Calculated properties

rock-salt europous oxide by DFT (r2SCAN) -> ratio of bulk to shear moduli (K/G) 1.60, longitudinal sound velocity 4.71 km/s, transverse sound velocity 2.75 km/s, Debye velocity 3.05 km/s, characteristic Debye temperature Θ 360 K, minimum lattice thermal conductivity 0.89 W/(m·K) [observed: Debye temperature 350 K (single crystal, from elastic constants, from ultrasonic elastic constants at 78 K)]
C2H7CeO8S [P-1] by r²SCAN+rVV10 -> ratio of bulk to shear moduli (K/G) 2.26, longitudinal sound velocity 4.98 km/s, transverse sound velocity 2.63 km/s, Debye velocity 2.94 km/s, characteristic Debye temperature Θ 412 K, minimum lattice thermal conductivity 1.3 W/(m·K)
β-beryllium dichloride by DFT (r2SCAN) -> ratio of bulk to shear moduli (K/G) 1.13, longitudinal sound velocity 3.30 km/s, transverse sound velocity 2.11 km/s, Debye velocity 2.32 km/s, characteristic Debye temperature Θ 246 K, minimum lattice thermal conductivity 0.53 W/(m·K)
FMnO3Ta [No. 2] by r²SCAN+U -> ratio of bulk to shear moduli (K/G) 2.72, longitudinal sound velocity 5.30 km/s, transverse sound velocity 2.63 km/s, Debye velocity 2.95 km/s, characteristic Debye temperature Θ 375 K, minimum lattice thermal conductivity 1.1 W/(m·K)
DySe [Fm-3m] by DFT (r2SCAN) (remark: metallic, and in good metals electrons carry most of the heat) -> ratio of bulk to shear moduli (K/G) 2.51, longitudinal sound velocity 4.01 km/s, transverse sound velocity 2.05 km/s, Debye velocity 2.29 km/s, characteristic Debye temperature Θ 238 K, minimum lattice thermal conductivity 0.55 W/(m·K)
B4CrSm [No. 55] by DFT (r2SCAN) (remark: metallic, and in good metals electrons carry most of the heat) -> ratio of bulk to shear moduli (K/G) 0.99, longitudinal sound velocity 8.37 km/s, transverse sound velocity 5.50 km/s, Debye velocity 6.02 km/s, characteristic Debye temperature Θ 826 K, minimum lattice thermal conductivity 2.3 W/(m·K)
MgNSc3 [No. 6] by DFT (r2SCAN) (remark: metallic, and in good metals electrons carry most of the heat) -> ratio of bulk to shear moduli (K/G) 1.93, longitudinal sound velocity 6.45 km/s, transverse sound velocity 3.57 km/s, Debye velocity 3.98 km/s, characteristic Debye temperature Θ 444 K, minimum lattice thermal conductivity 1.1 W/(m·K)
Cu4NiZn4 [No. 139] by DFT (r2SCAN) (remark: metallic, and in good metals electrons carry most of the heat) -> ratio of bulk to shear moduli (K/G) 3.29, longitudinal sound velocity 4.81 km/s, transverse sound velocity 2.23 km/s, Debye velocity 2.52 km/s, characteristic Debye temperature Θ 326 K, minimum lattice thermal conductivity 0.98 W/(m·K)